Task: estimate the r2SCAN result for Mn3Co4Al (space group I4/mmm).
Answer: plasma frequency 2.34 eV, √⟨v_F²⟩ 2.27 ×10⁵ m/s, bulk resistivity × electron mean free path 23.7 ×10⁻¹⁶ Ω m², plasma frequency along the direction where it is lowest 2.13 eV, maximum plasma frequency 2.44 eV and ρ × λ (best axis) 21.2 ×10⁻¹⁶ Ω m²

Q: What does r²SCAN+rVV10 give for CuZn (110) deposited on Sr-terminated SrHfO3 (010) (orthorhombic perovskite structure) (remark: this method failed a lab check: a work of adhesion's change between two substrates)?
A: The work of separation W_sep is 0.77 J/m^2, the work of adhesion W_ad (at most 2γ_metal) is 0.77 J/m^2 and the equilibrium contact angle is 122 °.

Task: estimate the r2SCAN result for RbNaZrF6 (space group P312).
Answer: enthalpy of formation -3.63 eV/atom

Q: What does r2SCAN give for MoNiP (space group P-62m)?
A: The energy released in the reaction with solid sulfur is 1.25 eV per S atom and the relative mass increase Δm/m_0 for the first S uptake step is 11.5 %.

Task: estimate the r²SCAN+rVV10 result for InGaSeS2 (space group Cmc21) (at 600 K).
Answer: size of cubic forces relative to harmonic forces in per cent for classical thermal motion 26, four-phonon share of heat-carrying phonon scattering in per cent 11 and 100 × κ_C/(κ_P + κ_C) 6

Q: What does r2SCAN give for příbramite (CuSbSe2) (space group Pnma)?
A: The shear modulus is 23 GPa and the Young's modulus is 59 GPa.
Experiment gives it a Young's modulus of 53 GPa.

Task: estimate the AM05+SOC result for CrRh4 (space group I4/m) (-1% [100] uniaxial strain).
Answer: magnetic moment 0.31 μB/atom

Q: What does r²SCAN+rVV10 give for C11H8BrNO3 (space group P-1)?
A: The V_zz(N) is -8.20 ×10²¹ V/m², the EFG asymmetry parameter η at the N site is 0.05, the unsigned quadrupole coupling constant (QCC) of N is 4.05 MHz, the highest N NQR frequency is 3.09 MHz, the V_zz(Br) is 73.4 ×10²¹ V/m² and the EFG asymmetry parameter η at the Br site is 0.05.

Q: What does LDA give for the (10-10) face of ScNb2B6 (space group P6/mmm) (13.9 Å thin film)?
A: The density of states N(E) averaged over approximately E_F ± 0.2 eV is 0.233 states/eV per atom.

Task: estimate the r2SCAN result for Sc2Au4Zn5 (space group Fmmm).
Answer: enthalpy of formation -0.45 eV/atom

Task: estimate the r2SCAN result for gamma-Nb4N3.
Answer: r2SCAN electron-phonon resistivity at 300 K in the lowest-resistivity direction 33.17 uOhm cm, resistivity anisotropy ρ_max/ρ_min (r2SCAN) 1.29, phonon-limited resistivity at 77 K from the Ziman formula (r2SCAN) 5.20 uOhm cm, temperature coefficient of the phonon-limited resistivity at 300 K in r2SCAN 0.383 % per K, r2SCAN Drude scattering time τ at 300 K 4.5 fs and ħω_p (r²SCAN) 5.51 eV

Q: What does r²SCAN+rVV10 give for amorphous Zr0.67La0.25Ta0.08O1.92 (remark: a learned potential made the glass)?
A: The harmonic heat capacity at 100 K is 0.167 kJ/(kg K), the harmonic heat capacity at 150 K is 0.254 kJ/(kg K), the harmonic heat capacity at 200 K is 0.320 kJ/(kg K), the harmonic heat capacity at 250 K is 0.367 kJ/(kg K), the harmonic heat capacity at 300 K is 0.401 kJ/(kg K) and the harmonic heat capacity at 400 K is 0.443 kJ/(kg K).